DFT results

Compound  Space group  System  Theory  Remark  Cell volume per atom [Å3/atom]  measured
ZnO  F-43m  +1% uniaxial strain along [001]  PET-MAD-S 1.6+D3(BJ) (machine-learned potential)  -  11.7  unstrained ZnO (P63mc): volume = 11.80 Å³/atom (diffraction)
zincblende CdTe  -  -  LDA  -  33.1  volume = 34.01 Å³/atom (diffraction)
rutile SnO2  -  relaxed from the Pnnm structure  GGA-PBEsol  -  12.2  volume = 11.91 Å³/atom (diffraction)
BrCl  Cmcm, no. 63  -  r2SCAN+rVV10  -  28.1  -
NaN3  R-3m  -  PET-OMAD-S (machine-learned potential)  -  14.6  -
hexagonal close-packed Zr  -  -  GGA-PBE  -  23.3  volume = 23.28 Å³/atom (diffraction)
wurtzite ZnTe  -  -  Stillinger-Weber (force field)  -  28.4  volume = 27.59 Å³/atom (diffraction)
Cs2TeF6  P63mc, no. 186  -  r2SCAN+rVV10  -  20.5  -
BaCu2GeS4  I-42m, no. 121  -  r²SCAN  -  21.4  BaCu2GeS4 (P31): volume = 21.65 Å³/atom (diffraction)
CaNH  Pnma, no. 62  -  r²SCAN  -  11.4  -
RuIrZn2  R-3m, no. 166  -  r²SCAN  -  13.8  -
CaCl2  Fm-3m, no. 225  -  LDA  -  23.1  CaCl2 (Pnnm): volume = 28.09 Å³/atom (diffraction)
Li2Sr2MnN4  C2/c, no. 15  -  r²SCAN  -  13.0  -
SrCoSi2O6  C2/c, no. 15  -  GGA-PBEsol  -  11.4  -
GeSi2O6  I-42d, no. 122  -  GGA-PBE  -  15.7  -
ZrO2  P42/nmc, no. 137  uniaxial strain ε = +2% along [110]  rigid-ion Morse (force field)  doubtful  11.2  unstrained ZrO2 (P42/nmc): volume = 11.13 Å³/atom (diffraction)